DFT results

According to DFT (r2SCAN), monoclinic Ag₅O₄Sb [No. 12] has a shear modulus of 19.0 GPa, a Young's modulus of 53.8 GPa, a Poisson ratio of 0.41, a density of 8.49 g/cm³, a hydrostatic bulk modulus of 102 GPa and a universal anisotropy index of 8.4.

According to r2SCAN+U, orthorhombic MnO₅Te₂ [No. 60] (at T = 300 K) has a frequency below which heat is carried (50%) of 37 cm-1 and a frequency below which heat is carried (90%) of 159 cm-1.

At the DFT (r2SCAN) level, tetragonal barium rhodium palladium silicide BaRhPdSi₂ [No. 119] shows a states at the Fermi level per eV per atom of its element (Ba 5d) of 0.43, a states at the Fermi level per eV per atom of its element (Rh 4d) of 0.83, a states at the Fermi level per eV per atom of its element (Pd 4d) of 0.44 and a states at the Fermi level per eV per atom of its element (Si 3p) of 0.57.

At the DFT (r2SCAN) level, Sc2Mn3Ni [P63/mmc] shows an absorption of a small sphere in water (400 to 700 nm) of 16 μm²/μm³ and an absorption of a small sphere in water (700 to 1350 nm) of 4.6 μm²/μm³.

According to DFT (r2SCAN), La3Au2In9 [Immm] has a permittivity at 633 nm (ε1) of -4.4 and a permittivity at 633 nm (ε2) of 26.

At the r2SCAN+D4 level, Ti2AlN [P63/mmc] shows an elastic constant C33 of 317 GPa, an elastic constant C44 of 141 GPa and an elastic constant C66 of 136 GPa.

According to r2SCAN+rVV10, rhombohedral At₂Ca₂Se [No. 166] has an energy of formation of -1.86 eV/atom.

At the DFT (r2SCAN) level, a neutral Al vacancy in RuCuAl4 [I4/mmm] (24-atom cell) shows a mean outward shift of the defect site's first shell of neighbours of -0.054 Å and a largest shift of a host atom of 0.143 Å.

According to DFT (r2SCAN), trigonal rubidium lead zinc fluoride Rb₃PbZn₂F₉ [No. 164] has a field gradient Vzz (Pb) of -6.94 ×10²¹ V/m², a field gradient's asymmetry (Pb) of 0.00, a field gradient Vzz (Zn) of 0.41 ×10²¹ V/m², a field gradient's asymmetry (Zn) of 0.00, a quadrupole coupling size (Zn) of 1.22 MHz and a highest NQR line (Zn) of 0.367 MHz.

At the DFT (r2SCAN) level, tetragonal La₂PdGa₁₂ intermetallic [No. 125] shows a density of 6.91 g/cm³.

At the HSE06 with r2SCAN's spin-orbit shift level, monolayer Mg(OH)₂ stacked on monolayer BiClTe shows a theoretical upper sheet's gap of 4.69 eV.

According to DFT (r2SCAN), rhombohedral Pt [No. 166] has a mean Bader charge (Pt) of 0.00 e.

According to DFT (r2SCAN), the XPS Ca 2p signal of infinite-layer CaCuO₂ (reference: calcium, in space group 225) has a binding energy from the valence band top of 344.82 eV, a binding energy shift of -1.38 eV, an initial state part of the shift of -3.49 eV and a screening part of the shift of 2.11 eV.

At the hybrid DFT (HSE06) level, 2H-Se₂W shows a theoretical least direct gap of 1.94 eV, a theoretical band gap with spin-orbit coupling of 1.41 eV and a theoretical least direct gap with spin-orbit coupling of 1.68 eV. In experiments on it, the smallest direct gap is 1.69 eV (as the energy of the A exciton, extrapolated to 0 K, by reflectance contrast spectroscopy, on a flake 20 nm thick) and the band gap is 1.2 eV (2H, bulk, indirect).

At the r2SCAN shifted to the HSE06 gap level, monoclinic scandium oxide ScO₂ [No. 12] shows an onset of direct absorption at 1 per μm of 5.49 eV, a theoretical onset above band gap of 0.18 eV, an onset of direct absorption at 10 per μm of 6.00 eV, a direct absorption at 589 nm of 0.00 per μm and an efficiency of an ideal solar cell 0.5 μm thick by direct absorption of 0.0 %.

At the r2SCAN + spin-orbit coupling level, holes in CuPO3 [R-3] (remark: The holes are so heavy that they may hop rather than move in bands, which the calculation assumes) shows a Seebeck coefficient at 900 K (doping 1e+18 per cm³) of 891 μV/K, a Seebeck coefficient at 900 K (doping 1e+19 per cm³) of 692 μV/K, a Seebeck coefficient at 900 K (doping 1e+20 per cm³) of 494 μV/K and a Seebeck coefficient at 900 K (doping 1e+21 per cm³) of 294 μV/K.